| Formula | Symmetry | Case | Method | Remark | Bulk modulus [GPa] | experimental value |
|---|---|---|---|---|---|---|
| rhombohedral AlBAs2 | R3m | - | DFT (PBEsol) | - | 90 | - |
| cubic TiSiO4 | F-43m | - | MACE-MPA-0 (machine-learned potential) | - | 105 | - |
| trigonal BaAlGeH | P3m1 | - | PET-OMAD-S (machine-learned potential) | - | 47 | - |
| trigonal Pt2Cu3 | P-3m1 | - | EAM (force field) | - | 152 | - |
| Al2AsSb | P-4m2 | - | DFT (PBEsol) | - | 62 | - |
| tetragonal Al2Sn | I4/mmm | - | PET-OMAD-S (machine-learned potential) | doubtful: it relaxed to a cell whose proportions differ from the given one's by over 8% | 60 | - |
| monoclinic HfTiGeSiO8 | Pm | - | MACE-MPA-0 (machine-learned potential) | - | 212 | - |
| La2NiSnTe | P63/mmc | - | r2SCAN meta-GGA | - | 65 | - |
| Ge | - | at 0.5 GPa | DFT (PBEsol) | - | 70 | Ge (diamond, Fd-3m) at ambient pressure: bulk modulus 75 GPa (300 K) |
| cubic NaAg3Cl4 | Pm-3m | - | PET-OMAD-S (machine-learned potential) | - | 48 | - |
| zinc-blende BP | F-43m | at 5 GPa | DFT (PBEsol) | - | 188 | BP (F-43m) at ambient pressure: bulk modulus 169 GPa |
| trigonal HfMoN | P3m1 | - | PET-OMAD-S (machine-learned potential) | - | 229 | - |
| triclinic ordered In2Te1.5S1.5 | P1 | - | DFT (PBEsol) | - | 22 | - |
| CsTlPo2 | I4/mcm | - | r²SCAN+rVV10 | - | 17 | - |
| Ca2AuZnGe2 | Pmc21 | - | r2SCAN meta-GGA | - | 68 | - |
| jadeite-type NaAlGe2O6 | C2/c | - | r2SCAN meta-GGA | - | 110 | - |
| hexagonal HfB2 | - | - | PET-MAD-S 1.6 (machine-learned potential) | - | 190 | bulk modulus 222 GPa |
| cubic ordered AlAs0.75P0.25 | P-43m | - | PET-OMat-S (machine-learned potential) | - | 71 | - |
| Ruddlesden-Popper Ba2PbO4 | - | - | r2SCAN meta-GGA | - | 97 | - |
| rock-salt HfC | - | - | DFT (PBEsol) | - | 255 | bulk modulus 241 GPa (298 K) |
| Mo2RhAl5 | P4/mmm | - | PET-OMat-S (machine-learned potential) | - | 154 | - |
| tetragonal In2Ni | I4/mcm | - | MACE-MPA-0 (machine-learned potential) | - | 72 | - |
| Zr2BeSiS | P-6m2 | - | r2SCAN meta-GGA | - | 138 | - |
| trigonal Ga2Al4PAs5 | P3m1 | - | MACE-MPA-0 (machine-learned potential) | - | 79 | - |
| orthorhombic RuOsAl4 | Cmmm | - | PET-OMAD-S (machine-learned potential) | - | 175 | - |
| half-Heusler MgCuSn | - | - | DFT (PBEsol) | - | 72 | - |
| SiP | P63/mmc | - | r²SCAN+rVV10 | - | 42 | - |
| Ni3Sn2P2 | R-3m | - | DFT (PBEsol) | - | 118 | - |
| tetragonal TaAgCo2 | P4/mmm | - | DFT (PBEsol) | - | 232 | - |
| fluorite-type LaH2 | Fm-3m | - | PBE+D3(BJ) | - | 66 | bulk modulus 66.7 GPa (at room temperature, by high-pressure x-ray diffraction) |
| rhombohedral HfVMoC2 | R3m | - | PET-OMat-S (machine-learned potential) | - | 220 | - |
| cubic LaSc3P4 | Pm-3m | - | DFT (PBEsol) | - | 89 | - |